Calculations on Y6Se2S3 (C2/m) with r2SCAN meta-GGA yield a ΔE_f of -1.96 eV/atom.
Calculations on HfMo2 (No. 227) with r2SCAN-L yield a ΔE_f of -0.16 eV/atom. In experiments on it, the formation enthalpy is -19.2 kJ/mol (powder, high-temperature direct synthesis calorimetry).
With MACE-MPA-0 (machine-learned potential), we obtain for ordered Cd0.5Hg0.25Zn0.25S0.75Se0.25 (No. 6) a ΔE_f of -0.54 eV/atom.
Calculations on Al3Bi3Cd2Te3Zn (No. 8) with r2SCAN+D3(BJ)-ATM yield a ΔE_f of -0.25 eV/atom.
Calculations on C2InZr3 MAX phase with r2SCAN meta-GGA yield a ΔE_f of -0.92 eV/atom.
With DFT (PBEsol), we obtain for SnGe3Si2N8 (R3m) a ΔE_f of -0.32 eV/atom.
Calculations on AlSi3Zr2 (No. 38) with r2SCAN meta-GGA yield a ΔE_f of -0.65 eV/atom.
With PET-OMat-S (machine-learned potential), we obtain for Mg3Pd4Ti (No. 123) a ΔE_f of -0.68 eV/atom.